Computed values

Ag₂KPO₃S [#8] by r²SCAN (remark: without LO-TO splitting) → highest phonon wavenumber at q = 0 (without LO–TO splitting) 1105 cm⁻¹
Re₂NbZr [#123], applied [100]–[001] shear of +2.25% by GGA-PBEsol (remark: without LO-TO splitting) → highest phonon wavenumber at q = 0 (without LO–TO splitting) 282 cm⁻¹
Al₂In₃P₂As₃ [#160], lattice parameters set to In₃Ga₂P₂As₃ values by MACE-MPA-0 (machine-learned potential) (remark: without LO-TO splitting) → highest phonon wavenumber at q = 0 (without LO–TO splitting) 399 cm⁻¹
Sn₄GeTe₅ [#79] by r²SCAN (remark: doubtful: the cells may differ in a second way, such as a distortion that only some of them made, so their differences needn't come from the stated change; without LO-TO splitting) → highest phonon wavenumber at q = 0 (without LO–TO splitting) 144 cm⁻¹
Cu2ZnSiS2Se2 [Fmm2], -2% biaxial strain in the (001) plane by HSE (remark: without LO-TO splitting) → highest phonon wavenumber at q = 0 (without LO–TO splitting) 490 cm⁻¹
Ba6TeSe3S2 [C2/m] by r2SCAN+rVV10 (remark: without LO-TO splitting) → highest phonon wavenumber at q = 0 (without LO–TO splitting) 187 cm⁻¹
Zn₃Hg₂SSe₄ [#160] by PET-OMat-S (machine-learned potential) (remark: without LO-TO splitting) → highest phonon wavenumber at q = 0 (without LO–TO splitting) 295 cm⁻¹
PdPt₄ [#166] by EAM (force field) (remark: without LO-TO splitting) → highest phonon wavenumber at q = 0 (without LO–TO splitting) 182 cm⁻¹
La₄Ba₃O₉ [#155] by r²SCAN (remark: without LO-TO splitting) → highest phonon wavenumber at q = 0 (without LO–TO splitting) 593 cm⁻¹
PdTa₇ [#200] by GGA-PBEsol (remark: without LO-TO splitting) → highest phonon wavenumber at q = 0 (without LO–TO splitting) 234 cm⁻¹
B₂Al₄AsSb₅ [#156] by GGA-PBEsol (remark: without LO-TO splitting) → highest phonon wavenumber at q = 0 (without LO–TO splitting) 540 cm⁻¹
PbSO₄ (lead(II) sulfate) [#62] by r2SCAN+rVV10 (remark: has imaginary modes; without LO-TO splitting) → highest phonon wavenumber at q = 0 (without LO–TO splitting) 1251 cm⁻¹ [experiment: highest zone-centre phonon 1157 cm⁻¹ (Raman)]
CdZn3S2Te2 [R3m] by GGA-PBEsol (remark: without LO-TO splitting) → highest phonon wavenumber at q = 0 (without LO–TO splitting) 322 cm⁻¹
CuMoZr₂ [#123], lattice parameters set to Zr₂MoAu values by HSE (remark: doubtful; without LO-TO splitting) → highest phonon wavenumber at q = 0 (without LO–TO splitting) 209 cm⁻¹
TiAg₂Cs₂S₄ [#132] by r2SCAN+rVV10 (remark: without LO-TO splitting) → highest phonon wavenumber at q = 0 (without LO–TO splitting) 431 cm⁻¹
Tl2Sn2S3 [C2/c] by r2SCAN+rVV10 (remark: without LO-TO splitting) → highest phonon wavenumber at q = 0 (without LO–TO splitting) 289 cm⁻¹